## AlCu2Mn (L2_1 Heusler, Fm-3m, 16 atoms per cell)
Measured results
volume of the unit cell: 209.3 Å³

## MgSO4 (Cmcm, 24 atoms per cell, 4 K, diffraction)
Measured results
volume of the unit cell: 263 Å³